Computed values

We ran hybrid DFT (HSE06) on a substitutional bismuth impurity at the tellurium site in cubic lithium copper titanium telluride LiCu3TiTe4 (space group #215) (1 in every 16 substituted) and found that its theoretical maximum gap around the Fermi energy is 1.387 eV and its theoretical HOMO-LUMO gap is 0.000 eV. Experimentally, undoped LiCu3TiTe4 (P-43m) has a band gap of 1.34 eV (powder, diffuse reflectance).

We ran DFT (r2SCAN) on hexagonal calcium nickel indium germanide Ca3NiIn3Ge2 (space group #189) and found that its minimum Ni–In interatomic distance is 2.79 Å, its minimum In–Ge interatomic distance is 2.85 Å and its minimum Ca–Ni interatomic distance is 3.03 Å.

When cubic intermetallic Au3Cd (space group #221) is calculated with DFT (r2SCAN), the average partial charge on gold by Bader partitioning is -0.23 e and the average partial charge on cadmium by Bader partitioning is 0.69 e.

When Rb(H2SO4)(HSO4) (space group P21/c) is calculated with r2SCAN shifted to the HSE06 gap, the RI at 589 nm (vibration direction 42° from a) is 1.50, the refractive index n_b at 589 nm is 1.53 and the refractive index at 589 nm at 38° to the c axis is 1.54.

We ran r2SCAN+rVV10 on tetragonal cadmium manganese selenide Cd4MnSe5 (space group #82) and found that its theoretical minimum vertical gap between the valence and conduction bands is 1.22 eV.

When monoclinic calcium zirconium tantalum nitride Ca2ZrTaN4 (space group #10) is calculated with DFT (r2SCAN), the compression modulus is 194 GPa.

When Pb3SnTe4 (space group Pm-3m) is calculated with r2SCAN+rVV10, the average partial charge on lead by Bader partitioning is 0.76 e, the average partial charge on tin by Bader partitioning is 0.71 e and the average partial charge on tellurium by Bader partitioning is -0.74 e.

When trigonal intermetallic Hf2Au4Cd3 (space group #164) is calculated with WC, the electronic DOS in a window of about ±0.2 eV centered on the Fermi energy is 0.419 states/eV per atom.

We ran DFT (r2SCAN) on wurtzstannite Cu2MnGeS4 and found that its energy separation to the next valence band of the same spin is 0.00 eV.

When tetragonal strontium rhodium iridium antimonide Sr2Rh4IrSb3 (space group #115) is calculated with DFT (r2SCAN), the net spin moment is 0.00 μB per atom.

We ran DFT (r2SCAN) on rhombohedral intermetallic SrPd4GaSn2 (space group #166) and found that its ε′(633 nm) is -6.0 and its absorptive part ε_2 of the complex permittivity for 633 nm light is 12.

We ran DFT (r2SCAN) on orthorhombic rhodium aluminum arsenide Rh5Al2As (space group #55) and found that its minimum Rh–As interatomic distance is 2.40 Å and its minimum Rh–Al interatomic distance is 2.47 Å.

We ran DFT (r2SCAN) on cubic intermetallic YFe4In (space group #216) and found that its unscreened free-electron (Drude) plasma energy is 2.21 eV, its energy of the lowest plasmon mode is 14.29 eV, its solar absorptance of an opaque sample is 40 %, its daylight transmittance of a 10 nm film is 24 % and its mean imaginary dielectric constant ε₂ due to interband transitions at wavelengths of 800 to 2500 nm is 52.

We ran PET-OMat-S (machine-learned potential) on tetragonal intermetallic Fe5Pt2PdNi2 (space group #99) and found that its stiffness matrix element C44 is 130.0 GPa and its ν (Hill average) is 0.251.

We ran DFT (r2SCAN) on rhombohedral Sc2(SO4)3 (space group #167) and found that its magnitude of C_Q(S) is 1.49 MHz and its highest pure quadrupole resonance frequency of sulfur is 0.748 MHz.

When SrNi4As2 (space group Cmmm) is calculated with DFT (r2SCAN), the intraband plasma frequency is 3.68 eV, the root-mean-square Fermi velocity is 3.03 ×10⁵ m/s, the ρ_0 × λ is 12.6 ×10⁻¹⁶ Ω m², the lowest plasma frequency ω_p is 3.38 eV, the ω_p,max is 4.07 eV and the ρλ product along the best axis is 9.74 ×10⁻¹⁶ Ω m².

When Au(001) contact on GaAs(001) with As replaced by C at the interface (sheet concentration of 1.56×10¹⁴ atoms/cm²) is calculated with hybrid DFT (HSE06) (remark: an idealized interface; the same calculation in r2SCAN failed its lab check on Si and Ge), the Φ_Bn is 0.99 eV and the hole barrier height is 0.36 eV.

When free carriers (electrons) in orthorhombic Ba2MgAsP (space group #36) is calculated with r2SCAN + SOC, the maximum power factor divided by relaxation time at 300 K is 4.8 ×10¹⁰ W/(m K² s), the maximum power factor divided by relaxation time at 600 K is 16 ×10¹⁰ W/(m K² s) and the maximum power factor divided by relaxation time at 900 K is 30 ×10¹⁰ W/(m K² s).

We ran DFT (r2SCAN) on rhombohedral titanium tin sulfide TiSn3S8 (space group #166) and found that its heat of formation is -0.72 eV per atom.

We ran DFT (r2SCAN) on Bi2PoO4Se (space group P4/mmm) and found that its effective mass of holes in the a–b plane is 0.46 m_e and its hole effective mass along c is 18 m_e.

We ran hybrid DFT (HSE06) on the hafnium-zirconium pair (Hf_{Al}–Zr_{Al}) in alpha-Al2O3 (remark: shallow levels aren't counted) and found that its q_max (most positive stable charge) is 2 e.

When Ba4Ir2CuZn (space group P-6m2) is calculated with r2SCAN+rVV10, the compression modulus is 24 GPa.

We ran DFT (r2SCAN) on orthorhombic intermetallic Y2GaSn (space group #38) and found that its elastic stiffness constant C44 is 41.9 GPa, its elastic stiffness constant C55 is 36.2 GPa and its elastic stiffness constant C66 is 75.2 GPa.

We ran r2SCAN+rVV10 shifted to the HSE06 gap on triclinic Na2Cu(C5O5)2·6H2O (space group #2) and found that its RI at 589 nm (vibration direction 9° from a) is 1.48, its refractive index at 589 nm at 7° to the c axis is 2.16 and its refractive index n for 589 nm light polarised nearly perpendicular to (010) is 2.23.

When interstitial Cl in Rb2CdCl4 (space group I4/mmm) is calculated with hybrid DFT (HSE06) (remark: further charges may be stable), the charge-state transition level (-/+) referenced to the VBM is 1.45 eV and the charge-state transition level (-/+) under the CBM is 3.13 eV.

We ran DFT (PBEsol) on sinoite (Si2N2O) ((001) in-plane biaxial strain of +3%) and found that its lowest zone-centre optic mode frequency (negative when imaginary) is 189.3 cm⁻¹, its mean κ_lat (T = 300 K) is 99.92 W/(m K) and its isotopically pure lattice thermal conductivity κ_pure at 300 K, averaged over x, y and z is 101.7 W/(m K).

We ran r2SCAN shifted to the HSE06 gap on monoclinic barium strontium copper fluoride Ba2SrCu3F14 (space group #15) and found that its refractive index n_b at 589 nm is 0.27, its refractive index at 589 nm at 39° to the c axis is 0.32 and its RI at 589 nm (vibration direction 42° from a) is 1.69.

When Sn migration by the interstitial mechanism in ZnS (space group F-43m) (zinc-blende, charge 0) is calculated with DFT (r2SCAN) (remark: The lowest form's or the saddle's largest moves, in the smaller cell and then in HSE06, add up to over 0.8 Å, so HSE06's value is less sure), the 3D migration barrier is 0.65 eV.

When orthorhombic SnSi23O48 (space group #65) is calculated with r2SCAN0, the volumetric mass density is 4.54 g/cc and the E_compound − E_competing phases is 160 meV per atom.

When amorphous boron-nitrogen (74 at.% B and 26 at.% N, 2.911 g/cc) is calculated with r2SCAN+rVV10 (remark: a learned potential made the glass; this method failed its lab check; its conductivities tend to be low), the harmonic (Allen-Feldman) thermal conductivity at 600 K is 2.92 W/(m K).

When Mg2Ta2O7 (space group P-1) is calculated with DFT (r2SCAN), the effective mass of holes in a direction inclined at 14° to [1−11] is 2.0 m_e, the effective mass of holes in a direction inclined at 10° to [10−1] is 3.1 m_e and the effective mass of holes in a direction inclined at 20° to [111] is 7.9 m_e.

We ran DFT (r2SCAN) on monoclinic Cu2CdSnSe3S (space group #8) (remark: may be too low, without LO-TO splitting) and found that its maximum phonon frequency is 314 cm⁻¹.